DFT results

hexagonal Ba$_2$AgAuSb$_2$ [P$\bar{6}$m2, hexagonal], tin incorporated on the antimony sublattice (next to 3 Ag), 1 in 8 / HSEsol / DOS near E$_F$ (about ±0.4 eV): 0.175 states/eV per atom
TiNbCoNiCu2 [P-3m1], 2 + 2 superlattice / DFT-LDA / DOS near E$_F$ (about ±0.4 eV): 0.911 states/eV per atom
hexagonal TiVMo$_2$N$_4$ [P$\bar{6}$m2, hexagonal], sulfur incorporated on the nitrogen sublattice (next to 3 Mo and 3 V), 1 in 16 / r2SCAN+SOC / DOS near E$_F$ (about ±0.4 eV): 0.395 states/eV per atom
monoclinic Ba$_2$Pd$_5$B$_4$ [C2/m, monoclinic], aluminum incorporated on the boron sublattice (9-fold site), 1 in 12 / r²SCAN / DOS near E$_F$ (about ±0.4 eV): 0.296 states/eV per atom
tetragonal Mg$_4$Pt$_5$Al [P4/mmm, tetragonal], neutral magnesium-on-platinum antisite defect (site 1 of 3), 40-atom cell / r2SCAN+D3(BJ) / DOS near E$_F$ (about ±0.4 eV): 0.230 states/eV per atom
Sr3Fe2SnS9 [P-3m1] / HSE / DOS near E$_F$ (about ±0.4 eV): 0.347 states/eV per atom / spin polarization near the Fermi level: -17.84 % / largest single-site spin moment (m$_{max}$): 3.509 Bohr magnetons
rhombohedral MgIrZn$_2$O$_6$ [R3, rhombohedral], neutral interstitial hydrogen atom, 40-atom cell / rev-vdW-DF2 / DOS near E$_F$ (about ±0.4 eV): 0.528 states/eV per atom
orthorhombic TiVRhPt [Pmmm, orthorhombic] / r2SCAN+SOC / DOS near E$_F$ (about ±0.4 eV): 1.058 states/eV per atom
Cu3Au-type PdCu$_3$, gold incorporated on the palladium sublattice, 1 in 8 / AM05 / DOS near E$_F$ (about ±0.4 eV): 0.321 states/eV per atom
tetragonal CeIr$_2$B$_2$C [I4/mmm, tetragonal] / r²SCAN (remark: doubtful) / DOS near E$_F$ (about ±0.4 eV): 0.910 states/eV per atom
tetragonal IrWO$_4$ [I4$_1$md, tetragonal] / optB86b-vdW / DOS near E$_F$ (about ±0.4 eV): 0.458 states/eV per atom
BaMn2Sb2 [Fmmm] / HSE / DOS near E$_F$ (about ±0.4 eV): 0.364 states/eV per atom / spin polarization near the Fermi level: -33.05 % / largest single-site spin moment (m$_{max}$): 4.387 Bohr magnetons [observed: BaMn2Sb2 (I4/mmm): ordered moment 3.83 μB (for Mn, at 6 K, by neutron diffraction, on a single crystal)]
Nb4FeCu [P4/mbm], 2 + 2 superlattice / MS-PBEl / DOS near E$_F$ (about ±0.4 eV): 1.092 states/eV per atom
SrCa3Sb4N4 [Cm] / r²SCAN / DOS near E$_F$ (about ±0.4 eV): 0.070 states/eV per atom / largest normal-mode wavenumber at the simulation cell's Brillouin-zone center: 641.1 cm-1 / E$_{mix}$ (ref. CaSbN and SrSbN, both P21/m): 10.75 meV atom⁻¹
cubic Ba$_2$MgRuO$_6$ [Fm$\bar{3}$m, cubic], molybdenum incorporated on the ruthenium sublattice, 1 in 4 / r²SCAN (remark: not the ground state) / DOS near E$_F$ (about ±0.4 eV): 0.265 states/eV per atom / spin polarization near the Fermi level: 96.16 % / cell spin magnetic moment: 6 Bohr magnetons / largest single-site spin moment (m$_{max}$): 1.187 Bohr magnetons
orthorhombic Ti$_5$VC$_3$ [Cmmm, orthorhombic], neutral vanadium vacancy, 36-atom cell / HSE / DOS near E$_F$ (about ±0.4 eV): 0.478 states/eV per atom
Nb4Mo8IrRh3 [Cm], +3% biaxial strain in the (001) plane, other dimensions held / r²SCAN / DOS near E$_F$ (about ±0.4 eV): 1.065 states/eV per atom / strain energy: 50.22 meV atom⁻¹ / mean in-plane stress σ$_∥$ (positive = tensile): 15.66 GPa
tetragonal ordered Hf$_{0.5}$Zr$_{0.5}$In$_3$ [I4mm, tetragonal] / r²SCAN / DOS near E$_F$ (about ±0.4 eV): 0.289 states/eV per atom / ΔE vs. P4/nmm order: -0.272 meV atom⁻¹
tetragonal PtPdAgGa [P4mm, tetragonal] / HISS / DOS near E$_F$ (about ±0.4 eV): 0.208 states/eV per atom / shear modulus (VRH average): 54.93 GPa / E$_{VRH}$: 147.1 GPa / stiffness matrix element C11: 236.9 GPa / stiffness matrix element C12: 104.4 GPa / stiffness matrix element C13: 125.0 GPa
Ti4NbAl11 [P4mm], Ta substituting for Nb, 1 in 4 / r2SCAN+D3(BJ) / DOS near E$_F$ (about ±0.4 eV): 0.392 states/eV per atom
hexagonal TiNi$_7$ [P$\bar{6}$m2, hexagonal], neutral nickel vacancy (site 2 of 3), 24-atom cell / GAM / DOS near E$_F$ (about ±0.4 eV): 1.241 states/eV per atom / spin polarization near the Fermi level: -43.53 % / cell spin magnetic moment: 5.027 Bohr magnetons / largest single-site spin moment (m$_{max}$): 0.582 Bohr magnetons
monoclinic C$_8$H$_7$Cl$_4$N$_2$O$_2$ [P2$_1$/m, monoclinic], at 1.5 GPa / rVV10 / DOS near E$_F$ (about ±0.4 eV): 0.051 states/eV per atom
monoclinic Ga$_3$Al$_5$N$_7$As [Cm, monoclinic] / HISS / DOS near E$_F$ (about ±0.4 eV): 0.006 states/eV per atom
La6Sb2AsTe3 [P-1] / GGA-PBEsol / DOS near E$_F$ (about ±0.4 eV): 0.447 states/eV per atom
cubic CoMn [Pm$\bar{3}$m, cubic] / HSE / DOS near E$_F$ (about ±0.4 eV): 0.719 states/eV per atom / spin polarization near the Fermi level: -66.76 % / largest single-site spin moment (m$_{max}$): 3.982 Bohr magnetons
tetragonal MnCo$_3$Al$_2$Ga$_2$ [P4/mmm, tetragonal], P4/mmm order with 25% unlike pairs / GGA-PBEsol / DOS near E$_F$ (about ±0.4 eV): 0.537 states/eV per atom / spin polarization near the Fermi level: -7.15 % / largest single-site spin moment (m$_{max}$): 2.272 Bohr magnetons / ΔE relative to the P4/mmm ordered structure (8% unlike pairs): -1.288 meV atom⁻¹
cubic Ni$_3$Sb [Pm$\bar{3}$m, cubic] / PBEsol+SOC / DOS near E$_F$ (about ±0.4 eV): 0.782 states/eV per atom
CuMoF6 [P3] / N12 (remark: doubtful) / DOS near E$_F$ (about ±0.4 eV): 0.629 states/eV per atom / spin polarization near the Fermi level: -35.47 % / largest single-site spin moment (m$_{max}$): 1.589 Bohr magnetons
tetragonal Co$_5$Se$_8$ [I$\bar{4}$m2, tetragonal] / HISS / DOS near E$_F$ (about ±0.4 eV): 0.239 states/eV per atom
tetragonal BaAg$_2$SnSe$_4$ [I$\bar{4}$, tetragonal] / BLYP (remark: doubtful: the cell's symmetry or starting geometry may have kept it from a lower structure) / DOS near E$_F$ (about ±0.4 eV): 0.432 states/eV per atom
Ag2 Cu1 Se4 Sn1 [I$\bar{4}$2m] / r²SCAN / DOS near E$_F$ (about ±0.4 eV): 0.500 states/eV per atom
LaRh [P21/m] / TM / DOS near E$_F$ (about ±0.4 eV): 0.521 states/eV per atom